First-principles data

Ge3TeSe2 (P3m1) by HSE06 hybrid DFT → calculated smallest direct gap 0.82 eV
Re2Hg5O10 (P2_1/c) by HSE06 hybrid DFT → calculated smallest direct gap 2.65 eV, calculated energy gap including spin-orbit interaction 2.53 eV, calculated smallest same-k valence-to-conduction gap with SOC 2.67 eV
Ba2CsI5 (Cmcm) by HSE06 hybrid DFT → calculated smallest direct gap 4.94 eV, calculated energy gap including spin-orbit interaction 4.57 eV, calculated density 3.85 g/cc, signed distance to the hull of all other phases (positive above) 36 meV atom⁻¹; vs observed: Ba2CsI5 (P21/c): density 4.8 g/cm³
ZnGdRbSe3 (Cmcm) by HSE06 hybrid DFT → calculated smallest direct gap 3.03 eV
Sn2RbBr5 (I4/mcm) by r2SCAN+rVV10 → calculated smallest direct gap 2.77 eV, calculated energy gap including spin-orbit interaction 2.48 eV; vs observed: optical gap 3.2 eV (powder, optical spectroscopy)
Zn2CdMgTe4 (I-4) by HSE06 hybrid DFT → calculated smallest direct gap 2.32 eV
Ta2Fe3S8 (Pbam) by HSE06 hybrid DFT → calculated smallest direct gap 0.75 eV
Ga2SiSe (I-42d) by HSE06 hybrid DFT → calculated smallest direct gap 1.86 eV
In4CdAs4S (R3m) by HSE06 hybrid DFT → calculated smallest direct gap 0.47 eV, calculated energy gap including spin-orbit interaction 0.35 eV, calculated smallest same-k valence-to-conduction gap with SOC 0.35 eV
Bi2TeSeCl2 (P3m1) by r2SCAN+rVV10 → calculated smallest direct gap 1.34 eV, calculated energy gap including spin-orbit interaction 0.49 eV
sulvanite-type copper niobium sulfide, structure relaxed at the r²SCAN level by HSE06 with spin-orbit coupling → calculated smallest direct gap 3.11 eV
NbZn2LaN4 (I-42m) by HSE06 hybrid DFT → calculated smallest direct gap 3.49 eV, calculated energy gap including spin-orbit interaction 2.49 eV
Sn2MnO6 (Pbcn) by HSE06 hybrid DFT → calculated smallest direct gap 3.16 eV, calculated energy gap including spin-orbit interaction 3.15 eV
TaTl3Se2S2 (P-42_1m) by HSE06 hybrid DFT → calculated smallest direct gap 2.99 eV
Na2Mn2(C2O4)(SO3)2·2H2O (C2/c) by HSE06 hybrid DFT → calculated smallest direct gap 3.73 eV
yttrium dichloride (R3m) by r2SCAN+rVV10 → calculated smallest direct gap 1.47 eV
NiO (Fm-3m) by B3LYP → calculated smallest direct gap 4.78 eV; vs observed: NiO (R-3m): band gap 4.0 eV (powder, O K-edge x-ray emission and absorption)
Sn2TiO4 (P4_2/mbc) by GW (G0W0@r2SCAN) → calculated smallest direct gap 2.50 eV, Z factor at the valence band edge 0.76, quasiparticle residue at the bottom of the conduction band 0.71, calculated energy gap including spin-orbit interaction 2.46 eV, calculated smallest same-k valence-to-conduction gap with SOC 2.49 eV; vs observed: band gap 1.5 eV (powder, surface photovoltage spectroscopy)
C8H9N3O2 (P-1) by HSE06 hybrid DFT → calculated smallest direct gap 4.40 eV, calculated energy gap including spin-orbit interaction 4.27 eV
(NO)(PF5)(PF6) (P1) by HSE06 hybrid DFT → calculated smallest direct gap 4.87 eV
stannite GaZn2CuS4 by HSE06 hybrid DFT → calculated smallest direct gap 2.58 eV, calculated energy gap including spin-orbit interaction 2.58 eV, calculated density 4.18 g/cc, signed distance to the hull of all other phases (positive above) 2 meV atom⁻¹
UBaCs2Se4 (P2/m) by r2SCAN+rVV10 → calculated smallest direct gap 0.80 eV, calculated energy gap including spin-orbit interaction 0.49 eV
PuBiSrO6 (P-31c) by HSE06 hybrid DFT → calculated smallest direct gap 2.87 eV
K2PoCl6 (P21/c) by r2SCAN+rVV10 → calculated smallest direct gap 3.83 eV, calculated energy gap including spin-orbit interaction 2.54 eV